First-principles data

Task: estimate the r2SCAN+U result for V<sub>2</sub>O<sub>3</sub> [No. 15].
Answer: elastic constant (C46) -17.4 GPa

Task: estimate the r²SCAN result for AgMo<sub>6</sub>Se<sub>4</sub>S<sub>4</sub> [No. 1].
Answer: energy of formation -0.65 eV/atom

Q: What does r2SCAN+rVV10 shifted to the HSE06 gap give for HgIn<sub>2</sub>Te<sub>2</sub>Se<sub>2</sub> [No. 1]?
A: The theoretical onset above band gap is 0.11 eV, the onset of direct absorption at 10 per μm is 2.32 eV, the direct absorption at 589 nm is 6.1 per μm and the efficiency of an ideal solar cell 0.5 μm thick by direct absorption is 29.8 %.

Task: estimate the r2SCAN+rVV10 result for Ca<sub>9</sub>Sb<sub>3</sub>N<sub>2</sub> [No. 164].
Answer: unscreened plasma energy of free electrons 2.24 eV, least unscreened plasma energy over polarisations 2.09 eV, lowest plasmon 12.46 eV, sunlight absorbed by an opaque piece 71 %, daylight through a 10 nm film 75 % and width of hyperbolic range 0.00 eV

Task: estimate the r²SCAN result for AuAl<sub>7</sub> [No. 225].
Answer: nearest neighbours (Al–Al) 2.82 Å and nearest neighbours (Au–Al) 2.82 Å

Task: estimate the Stillinger-Weber (force field) result for CdHg<sub>2</sub>SSe<sub>2</sub> [No. 36].
Answer: shear modulus (Hill average) 24.61 GPa, Young's modulus (Hill average) 64.40 GPa, Poisson's ratio (Hill average) 0.308, longitudinal speed of sound in a polycrystal 3.507 km/s, transverse speed of sound in a polycrystal 1.846 km/s and elastic Debye temperature 204.9 K

Q: What does AM05 give for α-BeH<sub>2</sub> [No. 72]?
A: The volume is 7.6 Å³/atom.
Experimentally, BeH2 (Ibam) has a volume of 8.09 Å³/atom (diffraction).

Task: estimate the r2SCAN+rVV10 shifted to the HSE06 gap result for C<sub>8</sub>H<sub>10</sub>Cl<sub>3</sub>PTi [No. 2].
Answer: onset of direct absorption at 1 per μm 3.18 eV, theoretical onset above band gap 0.02 eV, onset of direct absorption at 10 per μm 3.62 eV, direct absorption at 589 nm 0.00 per μm and efficiency of an ideal solar cell 0.5 μm thick by direct absorption 2.9 %

Q: What does WC give for CaPdAgSi<sub>2</sub> [No. 119]?
A: The density of states within about 0.2 eV of the Fermi level is 0.439 states/eV per atom.

Task: estimate the r2SCANh result for Cs<sub>4</sub>KBaNi<sub>6</sub>O<sub>12</sub> [No. 2].
Answer: volume 17.1 Å³/atom

Task: estimate the HSE result for Ba2HfSTe2Se [Immm] (+1.6% biaxial strain in the (010) plane).
Answer: lattice constant a 5.045 Å, lattice constant b 5.160 Å, lattice constant c 17.81 Å, density 5.869 g/cm³, mean distance to the nearest neighbour 2.916 Å and shortest distance from S to its first shell of neighbours 2.522 Å

Q: What does r2SCAN+rVV10 give for C<sub>6</sub>H<sub>18</sub>N<sub>4</sub>O<sub>7</sub>S<sub>2</sub> [No. 2]?
A: The energy above hull is 354 meV/atom, the cohesive energy is 3.96 eV/atom and the density is 1.70 g/cm³.

Q: What does r²SCAN give for CuAg<sub>9</sub> [No. 47]?
A: The interband ε2 (0.5 eV) is 5.0, the interband ε2 (0.75 eV) is 1.3, the interband ε2 (1 eV) is 0.51, the interband ε2 (1.25 eV) is 0.25, the interband ε2 (1.5 eV) is 0.16 and the interband ε2 (2 eV) is 0.39.

Task: estimate the r²SCAN result for Ta<sub>2</sub>RhAu [No. 139].
Answer: electrons per atom (filled shells, Ta 5d) 4.0, band centre from the Fermi level (filled shells, Ta 5d) -2.54 eV, electrons per atom (filled shells, Rh 4d) 8.3, band centre from the Fermi level (filled shells, Rh 4d) -3.02 eV, electrons per atom (filled shells, Au 5d) 9.4 and band centre from the Fermi level (filled shells, Au 5d) -5.98 eV

Q: What does r2SCAN+U+rVV10 give for CoSbO<sub>2</sub>(PO<sub>4</sub>) [No. 14] (remark: the magnetic order is undecided)?
A: The largest atomic moment is 2.56 μB, the magnetisation is 0.34 T and the lead of parallel spins over the best other order is -1 meV per magnetic atom.

Q: What does r²SCAN give for ScZr<sub>2</sub>P<sub>2</sub> [No. 127]?
A: The nearest neighbours (Zr–P) is 2.69 Å and the nearest neighbours (Sc–P) is 2.73 Å.

Task: estimate the r²SCAN result for LaNi<sub>2</sub>Zn [No. 166].
Answer: plasma frequency 3.83 eV, rms Fermi velocity 4.34 ×10⁵ m/s, resistivity times mean free path 15.8 ×10⁻¹⁶ Ω m², lowest plasma frequency 2.75 eV, highest plasma frequency 4.28 eV and resistivity times mean free path along best axis 13.3 ×10⁻¹⁶ Ω m²

Q: What does HSE06 with spin–orbit coupling give for hole transport in AgZn<sub>2</sub>AlS<sub>4</sub> [No. 121]?
A: The Seebeck coefficient at 600 K (doping 1e+18 per cm³) is 777 μV/K, the Seebeck coefficient at 600 K (doping 1e+19 per cm³) is 579 μV/K, the Seebeck coefficient at 600 K (doping 1e+20 per cm³) is 384 μV/K and the Seebeck coefficient at 600 K (doping 1e+21 per cm³) is 201 μV/K.

Task: estimate the r²SCAN result for Co2HfGe [Fm-3m].
Answer: interband ε2 (0.5 eV) 7.7, interband ε2 (0.75 eV) 6.0, interband ε2 (1 eV) 6.2, interband ε2 (1.25 eV) 8.5, interband ε2 (1.5 eV) 8.6 and interband ε2 (2 eV) 13

Task: estimate the r2SCAN+rVV10 result for ZrWS<sub>2</sub>Te<sub>2</sub> [No. 156].
Answer: lowest optical phonon at the zone centre (negative if imaginary) 21.65 cm⁻¹

Q: What does r²SCAN give for Sr<sub>3</sub>AgAu<sub>3</sub> [No. 12]?
A: The electrons per atom (filled shells, Ag 4d) is 9.9, the band centre from the Fermi level (filled shells, Ag 4d) is -4.97 eV, the electrons per atom (filled shells, Au 5d) is 9.9 and the band centre from the Fermi level (filled shells, Au 5d) is -4.63 eV.

Task: estimate the r2SCAN with spin–orbit coupling result for Ba3ZnGe2O8 [P-3m1].
Answer: r2SCAN gap with the coupling 4.07 eV

Q: What does HSE give for Rb<sub>2</sub>Ni<sub>2</sub>PtSe<sub>4</sub> [No. 69]?
A: The theoretical least direct gap is 1.98 eV, the theoretical band gap with spin-orbit coupling is 1.72 eV and the theoretical least direct gap with spin-orbit coupling is 1.91 eV.

Task: estimate the r²SCAN result for MgAg<sub>6</sub>Zn<sub>5</sub> [No. 65].
Answer: field gradient Vzz (Mg) 0.07 ×10²¹ V/m², field gradient's asymmetry (Mg) 0.10, quadrupole coupling size (Mg) 0.348 MHz and highest NQR line (Mg) 0.104 MHz